At the r2SCAN+U shifted to the HSE06 gap level, CaBiMnO5 in P21/c shows a long-wavelength refractive index of 2.09, a clamped-ion dielectric permittivity ε(∞) of 4.37, a n(589 nm) of 2.20, a Δn(λ → ∞) of 0.126, a birefringence value (Δn) at λ = 589 nm of 0.188 and a photon energy hν at the 1 per micron onset of direct absorption of 2.74 eV.
At the r2SCAN+U level, Li2Co(CO3)2 in P21/c shows a total magnetic moment per atom of 0.00 μB/atom.
According to MACE-MPA-0 (machine-learned potential), a CaMgP(100) slab in I4/mmm (thickness t = 6.1 Å) has a surface formation energy of 0.82 J m-2.
At the r2SCAN + SOC level, BaAuSb in P63/mmc (remark: The undoped crystal's own electrons and holes change the coefficient by 10 μV/K or more up to 10²⁰ per cm³ at 300 K, up to 10²⁰ at 600 K and up to 10²⁰ at 900 K, and the second set's often at heavier doping and lower temperature too. Those values, of which some even have their sign reversed, hang on the overlap, and on giving electrons and holes the same relaxation time. r2SCAN can close a real gap) shows a number density of carriers of each sign without doping at 300 K of 2.5e+19 cm^-3, a number density of carriers of each sign without doping at 600 K of 4.1e+19 cm^-3 and a number density of carriers of each sign without doping at 900 K of 7e+19 cm^-3.
At the r2SCAN level, Sr2AgIrO6 in P-1 shows a mean-field transition temperature TMF of 222 K, a Weiss constant θ of -60 K, a magnon band width of 222 meV and a minimum spin-wave velocity of 3.8 km s⁻¹.
According to r2SCAN, an Ag3Al(11-20) slab in R3 has a surface formation energy of 1.12 J m-2.
As measured, CaO (Fm-3m) has a C44 of 81 GPa (single crystal, single-crystal ultrasonics). At the LAK level, rock-salt CaO in Fm-3m shows an elastic stiffness c33 of 228 GPa, an elastic stiffness c44 of 79.9 GPa and an elastic stiffness c66 of 79.9 GPa.
According to r2SCAN, Cu2Au2Ga in Cmc21 has a Cu 3d electron count per atom (filled states) of 9.8, an occupied Cu 3d band centre relative to EF of -2.88 eV, an Au 5d electron count per atom (filled states) of 9.7, an occupied Au 5d band centre relative to EF of -5.07 eV, a Ga 4s electron count per atom (filled states) of 1.4 and an occupied Ga 4s band centre relative to EF of -6.85 eV.
At the r2SCAN level, PdPt9Sn2 in P4/mmm shows an interband imaginary permittivity ε″ at 3 eV of 16 and an interband imaginary permittivity ε″ at 5 eV of 6.4.
At the r2SCAN + SOC level, p-type carriers in Mg3ZnO4 in P4/mmm shows a maximum power factor divided by relaxation time at 300 K of 15 ×10¹⁰ W/(m K² s), a maximum power factor divided by relaxation time at 600 K of 28 ×10¹⁰ W/(m K² s) and a maximum power factor divided by relaxation time at 900 K of 40 ×10¹⁰ W/(m K² s).
According to r2SCAN+rVV10, Ba2BiGeS5 in Cmc21 has a ΔEf of -1.39 eV atom⁻¹.
At the r2SCAN level, Ca4AsBr5 in C2/m shows a bulk modulus B0 of 22 GPa.
At the r2SCAN level, titanite (calcium titanium silicate) in C2/c (temp. 300 K) shows a cubic force at classical thermal amplitudes (% of harmonic) of 13, a percentage contribution of four-phonon processes to the scattering of heat-carrying phonons of 14 and a 100 × κC/(κP + κC) of 24.
According to WC, a Pd_Al center in aluminum diboride in P6/mmm (substitution level 1/24) has a density of states N(E) averaged over approximately EF ± 0.4 eV of 0.134 states/eV per atom.
At the r2SCAN level, Nb13Pd3 in Amm2 shows a niobium 4d density of states at the Fermi energy per eV per niobium atom of 0.81 and a palladium 4d density of states at the Fermi energy per eV per palladium atom of 0.37.
At the HSE06 level, Zn2(BO3)(OH) in P21 shows a clamped-ion dielectric permittivity ε(∞) of 2.59, an optical index n of 1.61, a refractive index anisotropy (Δn) of 0.108, a below-bandgap Fresnel reflectance of 0.054 and an electronic polarizability αe of 7.76 Å³ per formula unit.
According to r2SCAN+U, MgFe2SnO6 in R3 (temp. 300 K) has a cubic force at classical thermal amplitudes (% of harmonic) of 14, a percentage contribution of four-phonon processes to the scattering of heat-carrying phonons of 3 and a 100 × κC/(κP + κC) of 3.
According to r2SCAN, K3NiH5 in P4/mbm has a cohesive energy of 2.36 eV atom⁻¹ and a crystal density of 2.04 g/cm3.
According to r2SCAN, Rb2Ag2ZrSe4 in C222 has a calculated minimum direct band gap of 2.403 eV.
According to PBEsol, rock-salt indium monoselenide (+3% axial strain in the [001] direction) has a density of states N(E) averaged over approximately EF ± 0.2 eV of 0.423 states/eV per atom, an avg. Fermi velocity vF of 9.368 10⁵ m/s, an E_strained − E_unstrained of 2.763 meV/atom and a tension-positive uniaxial stress of 0.913 GPa.
At the PBEsol level, MgSeO4 in I-4 shows a lowest ω_opt(Γ) (< 0 if imaginary) of 94.30 cm-1, an ε∞ (isotropic average) of 2.202, a directionally averaged long-wavelength refractive index of 1.484 and a birefringence Δn (ne − no) of 0.006.
At the r2SCAN level, Sr3Al3Ge2SbO14 in P321 shows a Kurtz–Perry effective second-harmonic generation coefficient dKP of 0.79 pm/V, a largest second-harmonic generation d coefficient for all-parallel polarisations of 1.14 pm/V and a Miller's ratio of 0.091 pm/V.
At the r2SCAN+U level, Sc2CrSbO8 in Cmmm shows a minimum Cr–O interatomic distance of 1.78 Å, a minimum Sb–O interatomic distance of 1.94 Å and a minimum Sc–O interatomic distance of 2.03 Å.
At the r2SCAN level, PbCeWO6 in P-31c shows a mh (∥ ab) of 0.78 m₀ and a mh* along c of 0.71 m₀.